Simulation summary

We ran DFT (PBEsol) on chalcopyrite zinc germanium phosphide in I4̄2d, #122 (temperature: 300) and found that its maximum directional κ_lat at T = 300 K from the phonon BTE with PBEsol force constants is 40.59 W/m·K, its directionally averaged isotopically pure lattice thermal conductivity κ_lat at 300 K from the Boltzmann transport equation with the PBEsol functional is 44.81 W/m·K, its τ_4ph⁻¹/τ_tot⁻¹ of heat-carrying modes (300 K, BTE, PBEsol) is 12.3 %, its MFP above which phonons contribute half of κL at 300 K from the Boltzmann transport equation with PBEsol is 441.6 nm, its κL along a at 300 K (PBEsol, phonon BTE) is 40.57 W/m·K and its PBEsol phonon thermal conductivity in the b direction at 300 K from Boltzmann transport theory is 40.57 W/m·K. In the lab, it shows a thermal conductivity of 35 W/(m K) (in the basal plane, 300 K).